Pb2PtBr8 [C2/m] by r2SCAN+rVV10 → electrons per atom (filled shells, Pb 6s) 2.0, band centre from the valence band top (filled shells, Pb 6s) -6.75 eV, electrons per atom (filled shells, Pb 6p) 1.4, electrons per atom (filled shells, Pt 5d) 8.3, band centre from the valence band top (filled shells, Pt 5d) -3.75 eV, electrons per atom (filled shells, Br 4p) 5.3
CaPdSb2 [Cmcm] by r2SCAN+rVV10 → states at Fermi level with spin-orbit coupling 0.35 per eV per atom
PuB4 [P4/mbm] by r2SCAN meta-GGA → states at the Fermi level 0.30 per eV per atom
C26H16O2 [P21/c] by rVV10 (remark: doubtful: the cell isn't fully relaxed) → volume 9.6 Å³ per atom; vs measured: volume = 10.26 Å³/atom (296 K, diffraction)
SrMg3TiN4 [Cm] by r2SCAN meta-GGA → electrons per atom (filled shells, Ti 3d) 2.3, band centre from the valence band top (filled shells, Ti 3d) -2.50 eV, electrons per atom (filled shells, N 2p) 4.7, band centre from the valence band top (filled shells, N 2p) -1.82 eV
Cd2P2Se6 [R-3] by r2SCAN+rVV10 → vibrational free energy (50 K) 31 meV/atom, vibrational free energy (100 K) 26 meV/atom, vibrational free energy (200 K) 3 meV/atom, vibrational free energy (298 K) -31 meV/atom, vibrational free energy (600 K) -176 meV/atom, vibrational free energy (1000 K) -427 meV/atom
TaNiRh [C2] by vdW-DF2 → volume 15.3 Å³ per atom
La6Sb3TeSe2 [C2/m] by r2SCAN+rVV10 → elastic constant (C11) 146 GPa, elastic constant (C12) 19.3 GPa, elastic constant (C13) 22.5 GPa, elastic constant (C22) 107 GPa, elastic constant (C23) 62.9 GPa, elastic constant (C33) 102 GPa